Computed values

| compound | symmetry | system | theory | remark | result | experiment |
|---|---|---|---|---|---|---|
| TiTa3 | Fm-3m | - | DFT (r2SCAN) | - | sizes of spin moments (with spin-orbit coupling, Ti) 0.75 μB; sizes of spin moments (with spin-orbit coupling, Ta) 0.17 μB; net spin moment (with spin-orbit coupling) 1.15 μB per formula unit | - |
| Ag3Ga2AlSe6 | I-4 | neutral point defect V(Se), site 8g at 0.22 0.25 0.79, Se-rich | DFT (r2SCAN) | - | formation energy 2.5 eV | - |
| CsTlHgCl4 | P21/m | - | r2SCAN+rVV10 | - | hole mass (at 4° from a) 1.1 m_e; hole mass (along b) 4.0 m_e; hole mass (at 4° from the normal to the ab plane) 11 m_e | - |
| H5IO6 | P21/c | - | r2SCAN+rVV10 | - | distance to the next valence band 0.00 eV | - |
| Sc2TiMnRh2 | P-3m1 | - | DFT (r2SCAN) | - | magnetic moment 0.4 μB/atom | - |
| TlLa2IO8 | C2/m | - | r2SCAN + SOC | - | valence spin splitting 0.00 meV; valence spin splitting coefficient α 0.00 eV Å; conduction spin splitting 0.00 meV; conduction spin splitting coefficient α 0.00 eV Å | - |
| Ag2FeInO4 | C2/m | - | DFT (r2SCAN) | - | formation energy -1.1 eV/atom | - |
| AgHgTeI | R3m | - | r2SCAN+rVV10 | - | hole mass (in the ab plane) 0.37 m_e; hole mass (along c) 1.5 m_e | - |
| Re2Tc5Os2Ge | Amm2 | - | DFT (r2SCAN) | - | shear modulus 128 GPa; Young's modulus 340 GPa | - |
| GeAsTe glass (atomic ratio Ge:As:Te = 21:23:56) | - | - | r2SCAN with HSE06's shift | a learned potential made the glass; this method failed a lab check: Tauc gap, between like materials | computed Tauc gap 0.549 eV | - |
| Hf–Zr–La–Nb–O glass (10.4 at.% Hf, 9.7 at.% Zr, 7 at.% La, 6.4 at.% Nb and 66.6 at.% O) | - | - | r2SCAN+rVV10 | a learned potential made the glass | mean Born charge (Hf) 5.00 e; mean Born charge (La) 4.36 e; mean Born charge (Nb) 5.54 e; mean Born charge (O) -2.53 e; mean Born charge (Zr) 5.20 e | - |
| perovskite CaMoO3 | - | point defect Ta(Mo), 1 in 8 | DFT-PBEsol | - | density of states within about 0.4 eV of the Fermi level 0.469 states/eV per atom | - |
| Pt2Al3 | P-3m1 | - | DFT (r2SCAN) | - | plasma frequency 5.54 eV; rms Fermi velocity 10.6 ×10⁵ m/s; resistivity times mean free path 17.3 ×10⁻¹⁶ Ω m²; lowest plasma frequency 4.31 eV; highest plasma frequency 6.06 eV; resistivity times mean free path along best axis 14.4 ×10⁻¹⁶ Ω m² | - |
| zincblende indium monoantimonide | - | - | r2SCAN+rVV10 and r2SCAN | - | strongest Raman line 178 cm-1 | - |
| titanium monosulphide | P63/mmc | -0.8% biaxial strain in the (10-10) plane | HISS | - | volume 14 Å³/atom | unstrained TiS (P63/mmc): volume = 15.18 Å³/atom (diffraction) |
| PbHg2F6 | Cmce | (131) facet | DFT (r2SCAN) | - | surface energy 0.2 J/m2 | - |